Computed values

WC predicts that cubic CaZrO₃ (Pm-3m) has a calculated minimum direct band gap of 3.588 eV. SCAN0 gives Mg₈SSe₇ (P3m1) a calculated minimum direct band gap of 4.736 eV. hybrid DFT (HSE06) predicts that wurtzite-stannite Cu₂CdGeS₄ (Pmn2₁) has a calculated minimum direct band gap of 1.786 eV. In the lab, it shows a band gap of 2.05 eV (orthorhombic wurtzite-like, quoted from earlier experiment). hybrid DFT (HSE06) gives BeHg4STe4 (Imm2) a calculated minimum direct band gap of 0.244 eV. hybrid DFT (HSE06) gives the (0001) surface of BiF3 (P-3c1) (7.2 Å film) a calculated minimum direct band gap of 6.247 eV. RS-DDH predicts that HfPoSe4 (P2/m) has a calculated minimum direct band gap of 1.614 eV. hybrid DFT (HSE06) predicts that La₂Zr₂O₇ (Fd-3m) has a calculated minimum direct band gap of 5.662 eV. ωB97X gives Ga₄PAs₃ (I-42m) a calculated minimum direct band gap of 5.685 eV. In the lab, Ga4PAs3 (alloy, F-43m) shows a band gap of 1.72 eV (film, photoluminescence). DFT (r2SCAN) gives AgHgSI (P2₁2₁2₁) a calculated minimum direct band gap of 1.804 eV. evGW0@r2SCAN gives Al₂Se₃ (Pna2₁) (-0.8% uniaxial strain along [100]) a calculated minimum direct band gap of 2.164 eV. Measurements on unstrained Al2Se3 (wurtzite, P63mc) find a band gap of 3.1 eV (298 K). mBJ gives MgTeMoO6 (P21212) a calculated minimum direct band gap of 3.601 eV. hybrid DFT (HSE06) gives GeSi₇ (P-4m2) (+4.5% biaxial strain in the (001) plane) a calculated minimum direct band gap of 0.589 eV.